With r2SCAN+rVV10, we obtain for Ag3HfCl8 in C222 a net magnetization of 0.014 T and a Fermi-level spin polarization of -57 %.

With r2SCAN+U, we obtain for CuFe3P4O16 in Pm, no. 6 a net magnetization of 0.13 T.

Calculations on Ba7Mn8V2O10F23 in Cmmm with r2SCAN+U yield a net magnetization of 0.27 T and a Fermi-level spin polarization of 100 %.

With r2SCAN, we obtain for AlRh3Fe2 in Cmmm, no. 65 a net magnetization of 1.27 T and a Fermi-level spin polarization of -69 %.

With r2SCAN, we obtain for Na2CaPaF8 in I-4m2 a net magnetization of 0.071 T.

With r2SCAN+rVV10, we obtain for Sr2SeBr2F in Ibam, no. 72 a net magnetization of 0.007 T and a Fermi-level spin polarization of -53 %.

Calculations on NiTa8Se8 in Pnma with r2SCAN yield a net magnetization of 0.008 T and a Fermi-level spin polarization of 6 %.

With r2SCAN, we obtain for Lu2Ba3O7 in I4/mmm, no. 139 a net magnetization of 0.12 T and a Fermi-level spin polarization of -90 %.

Calculations on RuMn5Ti6 in Immm, no. 71 with r2SCAN yield a net magnetization of 0.32 T and a Fermi-level spin polarization of -69 %.

Calculations on CrMnBr6 in C2/m, no. 12 with r2SCAN+U+rVV10 yield a net magnetization of 0.36 T and a Fermi-level spin polarization of 100 %.

Calculations on EuK2GeSe5 in P2_1/c, no. 14 with r2SCAN+rVV10 yield a net magnetization of 0.32 T.

Calculations on Ni4FeY in Cmmm, no. 65 with r2SCAN yield a net magnetization of 0.62 T and a Fermi-level spin polarization of -40 %. Experiment gives Ni4FeY (alloy, P6/mmm) a saturation moment per atom of 0.6667 μB (4 K, magnetometry up to 21 kOe).

Calculations on AlFeCo2 in P4/mmm, no. 123 with r2SCAN yield a net magnetization of 1.32 T and a Fermi-level spin polarization of 55 %. Experiment gives AlFeCo2 (Fm-3m) a saturation magnetisation of 1.23 T (bulk).

Calculations on ZrMg4Sc in Pmmm, no. 47 with r2SCAN yield a net magnetization of 0.087 T and a Fermi-level spin polarization of 9 %.

Calculations on CoFe in P-3m1, no. 164 with r2SCAN yield a net magnetization of 2.41 T and a Fermi-level spin polarization of -35 %. Experimentally, CoFe (phase not stated) has a saturation magnetisation of 2.45 T (nominal 50% Co binary alloy).

With r2SCAN+U+rVV10, we obtain for Cr2NaCs3Cl9 in P-3m1, no. 164 a net magnetization of 0.21 T.

With r2SCAN, we obtain for CaScB2O6 in R-3, no. 148 a net magnetization of 0.10 T and a Fermi-level spin polarization of -100 %.

With r2SCAN+U, we obtain for CeI2Br in P2_1/m, no. 11 a net magnetization of 0.078 T.